First-principles data

When β-NaS (P63/mmc) is calculated with DFT (r2SCAN), the energy of formation is -1.03 eV per atom. When it is measured, the formation enthalpy is -398 kJ/mol for Na2S2 (powder, 298.15 K, experimental value quoted from the National Bureau of Standards tables). We ran r2SCAN+rVV10 on KHg2O2I (P6222) and found that its distance to the next valence band is 0.03 eV. When In$_3$SbSe$_2$ (Amm2) is calculated with r2SCAN+rVV10, the energy of formation is -0.41 eV per atom. When Nb$_2$SrO$_4$ (Pbcm) is calculated with r2SCAN with spin–orbit coupling, the undoped conductivity over relaxation time (900 K) is 0.0023 ×10¹⁸ per Ω m s. When low-temperature Li$_3$AsO$_4$ is calculated with DFT (r2SCAN) (remark: signs depend on the cell's orientation), the electrons' part of the Pockels coefficient (r33) is -0.11 pm/V, the electrons' part of the Pockels coefficient (r13) is 0.03 pm/V, the electrons' part of the Pockels coefficient (r23) is -0.12 pm/V, the electrons' part of the Pockels coefficient (r51) is 0.02 pm/V and the electrons' part of the Pockels coefficient (r42) is -0.11 pm/V. We ran DFT (r2SCAN) on SrMg$_2$As$_2$O$_8$ (P$\bar{1}$) (T/K = 600) and found that its lattice thermal conductivity within one 100 nm grain (a) is 1.8 W/(m K), its lattice thermal conductivity within one 100 nm grain (b) is 1.3 W/(m K) and its lattice thermal conductivity within one 100 nm grain (c) is 1.4 W/(m K). When Zn$_8$Ag$_3$Y (P3m1) is calculated with DFT (r2SCAN), the volume is 16.1 Å³ per atom. We ran DFT (PBEsol) on a Pb$_{\mathrm{Ag}}$ center in InAg (P6/mmm) (site fraction 1/18) and found that its density of states within about 0.4 eV of the Fermi level is 0.339 states/eV per atom. We ran r2SCAN+U+rVV10 on Mn$_2$HgKCl$_8$ (P$\bar{1}$) and found that its net moment is 0.75 μB per atom. When a Ga$_{\mathrm{i}}$ center in VGaO$_4$ (Cmcm) is calculated with r2SCAN with HSE06 band edges, the zero phonon line (hole capture at charge +1) is 3.04 eV, the relaxation energy (hole capture at charge +1) is 0.73 eV, the mean phonon energy (hole capture at charge +1) is 72 meV, the lower bound on the Huang Rhys factor (hole capture at charge +1) is 10.1, the classical barrier to nonradiative capture (hole capture at charge +1) is 1.83 eV and the emission peak if radiative (hole capture at charge +1) is 2.31 eV. When Mg(H$_2$PO$_4$)$_2$·2H$_2$O (P2$_1$/c) is calculated with r2SCAN+rVV10 (remark: without LO-TO splitting), the top optical phonon is 3406 cm⁻¹. We ran r2SCAN+rVV10 on BiBa$_2$S$_3$ (Immm) and found that its states at the Fermi level is 0.087 per eV per atom.